With LDA, we obtain for the sodium palladium carbide Na2PdC2 in P-3m1 a theoretical E_gap of 0.81 eV. When it is measured, the smallest direct gap is 2.09 eV (powder, diffuse reflectance). With HSE06, we obtain for ordered Sn2HgSeS0.5Te1.5 in Pm a theoretical E_gap of 0.89 eV. With HSE06, we obtain for PbHgNpCl6 in P-31c a theoretical E_gap of 1.41 eV. With HSE06, we obtain for Sc2GeO5 in C2/c a theoretical E_gap of 6.16 eV.